First-principles data

1. P6<sub>3</sub>/mmc MoTe<sub>2</sub> (0001) with a P4<sub>2</sub>/nmc ZrO<sub>2</sub> (001) overlayer, coincidence cell 2: r2SCAN+rVV10 with HSE06 band edges valence band offset of the film with respect to the substrate -3.69 eV, conduction band offset of the film with respect to the substrate 0.790 eV
2. CsNa<sub>2</sub>Bi (space group P-3m1): r2SCAN+rVV10 E<sub>hull</sub> 5 meV per atom, atomisation energy per atom 1.91 eV per atom, ρ 4.22 g/cc, DFT+SOC formation energy -0.500 eV per atom
3. RhNiCu3Al5 (space group P4mm), -2% biaxial strain in the (100) plane: SevenNet-0 (machine-learned potential) average volume per atom 13.2 Å3/atom
4. MgVF<sub>4</sub> (space group Cmmm): r2SCAN+U B/G 2.58, longitudinal sound velocity v<sub>L</sub> 6.69 km s⁻¹, transverse speed of sound 3.38 km s⁻¹, average sound velocity 3.79 km s⁻¹, Debye characteristic temperature 498 K, minimum lattice thermal conductivity 1.5 W/mK
5. GdInCl<sub>6</sub> (space group C2/c): rev-vdW-DF2 (remark: doubtful) orientationally averaged effective hole mass (harmonic average) 1.361 m₀
6. SrTeO<sub>3</sub> (space group Pnma): HSE06 hybrid DFT theoretical E<sub>g</sub> 4.74 eV
7. MnFeSe<sub>2</sub> (space group P-4m2), uniaxially strained by -1.5% along [001]: rev-vdW-DF2 average volume per atom 17.9 Å3/atom
8. AuSn<sub>2</sub>GeTe<sub>4</sub> (space group P2/m): r2SCAN+rVV10 orbital-resolved DOS at E<sub>F</sub> for Au 5d (eV⁻¹ per Au atom) 0.15, orbital-resolved DOS at E<sub>F</sub> for Sn 5s (eV⁻¹ per Sn atom) 0.14, orbital-resolved DOS at E<sub>F</sub> for Sn 5p (eV⁻¹ per Sn atom) 0.12, orbital-resolved DOS at E<sub>F</sub> for Ge 4s (eV⁻¹ per Ge atom) 0.065, orbital-resolved DOS at E<sub>F</sub> for Ge 4p (eV⁻¹ per Ge atom) 0.12, orbital-resolved DOS at E<sub>F</sub> for Te 5s (eV⁻¹ per Te atom) 0.016
9. Sc2Pt2Ag (space group P4/mbm): r2SCAN meta-GGA (remark: metallic, and in good metals electrons carry most of the heat) B/G 3.27, longitudinal sound velocity v<sub>L</sub> 4.10 km s⁻¹, transverse speed of sound 1.91 km s⁻¹, average sound velocity 2.15 km s⁻¹, Debye characteristic temperature 242 K, minimum lattice thermal conductivity 0.63 W/mK
10. Ni<sub>3</sub>P<sub>2</sub>Se<sub>8</sub> (space group P-3m1): r2SCAN+rVV10 net magnetization 0.00 μB per atom
11. LiLa<sub>2</sub>VO<sub>6</sub> (space group P-1), at a temperature of 300 K: r2SCAN meta-GGA median heat-carrier speed in the most thermally conductive direction 2.0 km s⁻¹, median phonon scattering time for heat-carrying modes in the direction of best heat conduction 6.0 ps
12. ZrSiO4 (space group I41/amd): HSE06 hybrid DFT average volume per atom 10.9 Å3/atom; vs experiment: volume = 10.88 Å³/atom (diffraction)